Simulation summary

Q: What does r2SCAN give for Ti4Sb2N in I4/mmm, No. 139?
A: The magnetisation is 0.034 T and the spin polarisation at Fermi level is -4 %.

Q: What does HSE06 give for RbNaZnO2 in C2/c, No. 15 (at the lattice parameters of KNaZnO2)?
A: The lowest optical phonon at the zone centre (negative if imaginary) is 57.80 cm⁻¹.

Task: estimate the r2SCAN result for Hf2Zn in I4/mcm, No. 140.
Answer: interband ε2 (3 eV) 13 and interband ε2 (5 eV) 5.4

Q: What does HISS give for SrPtGa2 in R-3m?
A: The density of states within about 0.2 eV of the Fermi level is 0.639 states/eV per atom and the mean Fermi velocity is 4.872 10⁵ m/s.

Task: estimate the r2SCAN result for Sr4Os6O19 in I23, No. 197.
Answer: density 7.65 g/cm³, energy above competing phases -13 meV/atom and cohesive energy 5.60 eV/atom

Task: estimate the r²SCAN+SOC result for MnSi(BO3)2 in R-3, No. 148.
Answer: magnetic anisotropy constant 0.019 MJ/m³

Q: What does r²SCAN+U give for CsFeF3 in C2/c, No. 15?
A: The volume is 16.3 Å³ per atom.
Experimentally, CsFeF3 (P63/mmc) has a volume of 16.31 Å³/atom (diffraction).

Task: estimate the PBEsol result for HfMoTa2Si4 in Pmmm, No. 47.
Answer: lowest optical phonon at the zone centre (negative if imaginary) -95.40 cm⁻¹